Computed values

- orthorhombic F6 Ge1 Zr1 in No. 67: HSE06+BSE binding energy E_b of the lowest-energy direct exciton 1.158 eV, lowest dipole-allowed exciton energy 4.979 eV, reflectance at 589 nm 8.860 %, RI at 589 nm 1.848
- cubic BaZrO3: r²SCAN orientation-averaged shear modulus G 101 GPa, polycrystalline Young's modulus E 250 GPa, ν_iso 0.245, elastic modulus C11 319 GPa, elastic modulus C12 85.6 GPa, elastic modulus C13 85.6 GPa [lab value: shear modulus 103 GPa (cubic perovskite), Young's modulus 240.5 GPa (polycrystal, 96% dense, 298 K), Poisson's ratio 0.237 (polycrystal, 96% dense, 298 K)]
- rhombohedral Hf1 In4 Se8 in No. 160: r2SCAN+rVV10 V/N 26.5 Å^3/atom
- orthorhombic Al2 Mg1 O4 in No. 63: r²SCAN C11 514 GPa, C12 48.8 GPa, C13 91.6 GPa, C22 474 GPa, C23 134 GPa, C33 425 GPa
- LaVO4 in P21/c, Ce substituting for La, 1 in 4: rMS-RPBEl total spin moment per cell 1 μB, largest on-site spin moment 0.897 μB
- orthorhombic Co1 Ga2 La5 in No. 55: r²SCAN unscreened plasma frequency 1.93 eV, square root of the mean-square Fermi velocity 2.30 ×10⁵ m/s, resistivity–mean free path product (ρλ) 32.8 ×10⁻¹⁶ Ω m², minimum plasma frequency 1.64 eV, maximum Drude plasma frequency 2.07 eV, ρλ along the most favorable axis 30.0 ×10⁻¹⁶ Ω m²
- trigonal Nb5 S6 Ta1 in No. 162, +2% (0001) biaxial strain: TM (remark: doubtful) energy relative to the unstrained structure 10.20 meV per atom
- monoclinic Cl4 Li1 Sr1 Tl1 in No. 11: r2SCAN+rVV10 calculated minimum direct band gap 5.03 eV, calculated electronic band gap E_g with SOC included 4.47 eV